Calculated properties

Task: estimate the HSEsol result for tetragonal OPb (No. 129).
Answer: average volume per atom 20.2 Å3/atom
Experimentally, it has a volume of 19.83 Å³/atom (295 K, diffraction).

Task: estimate the r2SCAN result for trigonal O₆PdTeZn (No. 163).
Answer: constant-volume specific heat (Cv, 298 K) 0.412 J g⁻¹ K⁻¹

Task: estimate the r²SCAN+rVV10 result for amorphous As37Ga23S40 (remark: a learned potential made the glass).
Answer: electronic dielectric constant 8.05 and static relative permittivity 13.3

Q: What does r2SCAN give for the (112̄0) rhombohedral AlCoCu₂ surface (No. 160) (5.2 Å film)?
A: The average DOS within approximately ±0.2 eV of the Fermi level is 0.520 states/eV per atom, the spin polarization ratio near the Fermi energy is -23.02 % and the largest local spin magnetic moment μ_spin is 1.796 μ_B.

Q: What does r²SCAN+SOC give for Fr2Zn2Se3 (C2/m)?
A: The spin-splitting energy ΔE (VB) is 0.00 meV, the valence-band spin-splitting coefficient α is 0.00 eV Å, the conduction-band spin splitting is 0.00 meV and the spin-splitting coefficient α for conduction electrons is 0.00 eV Å.

Q: What does r2SCAN give for orthorhombic CoMn₂ (No. 62)?
A: The single-crystal elastic constant C11 is 266 GPa, the single-crystal elastic constant C12 is 31.4 GPa, the single-crystal elastic constant C13 is 29.5 GPa, the single-crystal elastic constant C22 is 213 GPa, the single-crystal elastic constant C23 is 73.9 GPa and the single-crystal elastic constant C33 is 249 GPa.

Q: What does r2SCAN give for SrGe7P12 (R-3)?
A: The root-mean-square displacement of Sr along one axis at 0 K is 0.082 Å, the root-mean-square displacement of Ge along one axis at 0 K is 0.041 Å and the root-mean-square displacement of P along one axis at 0 K is 0.050 Å.

Q: What does r2SCAN give for orthorhombic In₂RuY (No. 63)?
A: The average partial charge on yttrium by Bader partitioning is 1.63 e, the average partial charge on ruthenium by Bader partitioning is -1.33 e and the average partial charge on indium by Bader partitioning is -0.15 e.

Task: estimate the optB88-vdW result for Sc3Pd2Al3Si (P-62m).
Answer: calculated VBM–CBM gap 0.00 eV

Q: What does HSE06 give for K5V3F14 (Cccm)?
A: The calculated VBM–CBM gap is 3.40 eV.

Task: estimate the PBEsol result for tetragonal MoSi₂ (No. 123).
Answer: average volume per atom 15.6 Å3/atom
When MoSi2 (I4/mmm) is measured, the volume is 13.42 Å³/atom (diffraction).

Q: What does r²SCAN+rVV10 give for amorphous Y₂O₃-doped ZrO₂ (13 mol% Y₂O₃) (remark: a learned potential made the glass)?
A: The dens. is 5.35 g/cm3.